tetragonal Rh4ZnSi2 [No. 123] by r2SCAN => G 99 GPa, E 259 GPa
monoclinic CH4N5Cl [No. 9] by r²SCAN+rVV10 => G 6.0 GPa, E 16.0 GPa, Poisson coefficient 0.33, ρ_calc 1.61 g/cm3, incompressibility K 13.3 GPa, universal anisotropic index 2.1
orthorhombic Cu2NiTeO6 [No. 73] by r²SCAN+U => G 64 GPa, E 171 GPa
PrNb2Ir2 [I4/mmm] by PBEsol => G 56 GPa, E 150 GPa
triclinic CaFeP2O7 [No. 2] by r²SCAN+U => G 35.5 GPa, E 92.5 GPa, Poisson coefficient 0.30, ρ_calc 3.31 g/cm3, incompressibility K 75.2 GPa, universal anisotropic index 3.1
triclinic C20H12Cl4N2O2 [No. 2] by r²SCAN+rVV10 => G 7.8 GPa, E 19.7 GPa, Poisson coefficient 0.27, ρ_calc 1.66 g/cm3, incompressibility K 12.3 GPa, universal anisotropic index 4.4
orthorhombic Mn2CoB4 [No. 47] by r2SCAN => G 152 GPa, E 370 GPa
Nb4Fe4Ge3Si4 [I4/mmm] by r2SCAN => G 108 GPa, E 270 GPa
trigonal germanium arsenide [No. 164] by r2SCAN => G 40 GPa, E 94 GPa
triclinic ZnInGaTeSe3 [No. 1] by r²SCAN+rVV10 => G 21.5 GPa, E 54.6 GPa, Poisson coefficient 0.27, ρ_calc 5.37 g/cm3, incompressibility K 39.1 GPa, universal anisotropic index 1.1
cubic LaRhTe [No. 216] by r²SCAN+rVV10 => G 35.1 GPa, E 93.9 GPa, Poisson coefficient 0.34, ρ_calc 8.12 g/cm3, incompressibility K 96.7 GPa, universal anisotropic index 1.1
orthorhombic YBiSn2O7 [No. 74] by r2SCAN => G 90.6 GPa, E 233 GPa, Poisson coefficient 0.29, ρ_calc 7.41 g/cm3, incompressibility K 181 GPa, universal anisotropic index 0.01
cubic TiMnIr2 [No. 225] by r2SCAN => G 105 GPa, E 274 GPa
orthorhombic Sr4Ru3O10 [No. 64] by r2SCAN => G 67 GPa
cubic U4Os7Be6 [No. 229] by r2SCAN => G 76 GPa, E 203 GPa
double perovskite Ba2YSbO6 [No. 225] by r2SCAN => G 86.3 GPa, E 216 GPa, Poisson coefficient 0.25, ρ_calc 6.44 g/cm3, incompressibility K 144 GPa, universal anisotropic index 0.11
VNi3Ga2 [P4/mmm] by r2SCAN => G 57.8 GPa, E 157 GPa, Poisson coefficient 0.36, ρ_calc 8.45 g/cm3, incompressibility K 181 GPa, universal anisotropic index 5.2
tetragonal Tc2Si [No. 139] by r2SCAN => G 152 GPa, E 389 GPa
triclinic C6H12CaO14P2 [No. 2] by r²SCAN+rVV10 => G 12.3 GPa, E 30.8 GPa, Poisson coefficient 0.25, ρ_calc 2.02 g/cm3, incompressibility K 17.8 GPa, universal anisotropic index 3.1
rhombohedral Ba3Dy4O9 [No. 155] by r2SCAN => G 51 GPa, E 134 GPa
rhombohedral Er7IrI12 [No. 148] by r²SCAN+rVV10 => G 15.1 GPa, E 37.1 GPa, Poisson coefficient 0.23, ρ_calc 6.64 g/cm3, incompressibility K 22.5 GPa, universal anisotropic index 0.21
monoclinic ZrO2 [P21/c] by r2SCAN => G 92 GPa, E 237 GPa; vs lab value: shear modulus 97 GPa (monoclinic, polycrystal, extrapolated to zero porosity), Young's modulus 241 GPa (monoclinic)
orthorhombic MgPtTe2 [No. 71] by r²SCAN+rVV10 => G 20.4 GPa, E 49.8 GPa, Poisson coefficient 0.22, ρ_calc 7.33 g/cm3, incompressibility K 24.7 GPa, universal anisotropic index 3.5
monoclinic ScIn4S7 [No. 12] by r²SCAN+rVV10 => G 29 GPa, E 74 GPa
orthorhombic Mn4Pd5Cu [No. 47] by r2SCAN => G 67.4 GPa, E 175 GPa, Poisson coefficient 0.30, ρ_calc 9.38 g/cm3, incompressibility K 147 GPa, universal anisotropic index 1.1
monoclinic lanthanum vanadate by r2SCAN => G 42.5 GPa, E 112 GPa, Poisson coefficient 0.32, ρ_calc 5.04 g/cm3, incompressibility K 105 GPa, universal anisotropic index 0.98; vs lab value: bulk modulus 106 GPa (equation of state)
triclinic Ba3Ga3N5 [No. 2] by r2SCAN => G 38.8 GPa, E 102 GPa, Poisson coefficient 0.32, ρ_calc 6.15 g/cm3, incompressibility K 92.8 GPa, universal anisotropic index 0.99; vs lab value: Ba3Ga3N5 (monoclinic, C2/c): density 6.004 g/cm³ (calculated from X-ray cell)
orthorhombic Ni3Ir [No. 62] by r2SCAN => G 110 GPa, E 287 GPa, Poisson coefficient 0.30, ρ_calc 13.1 g/cm3, incompressibility K 244 GPa, universal anisotropic index 0.24
orthorhombic Sc7Au3N2 [No. 65] by r2SCAN => G 63.6 GPa, E 163 GPa, Poisson coefficient 0.28, ρ_calc 7.56 g/cm3, incompressibility K 123 GPa, universal anisotropic index 0.32
CaAl2O4 [P21] by r2SCAN => G 50.1 GPa, E 126 GPa, Poisson coefficient 0.26, ρ_calc 2.94 g/cm3, incompressibility K 83.4 GPa, universal anisotropic index 0.26; vs lab value: CaAl2O4 (orthorhombic): density 2.98 g/cm³ (single crystal)
orthorhombic BaCu2In5 [No. 71] by r2SCAN => G 31.2 GPa, E 78.6 GPa, Poisson coefficient 0.26, ρ_calc 7.34 g/cm3, incompressibility K 54.1 GPa, universal anisotropic index 0.17
rhombohedral YNiCuAl [No. 160] by r2SCAN => G 43.6 GPa, E 113 GPa, Poisson coefficient 0.29, ρ_calc 5.75 g/cm3, incompressibility K 85.6 GPa, universal anisotropic index 0.65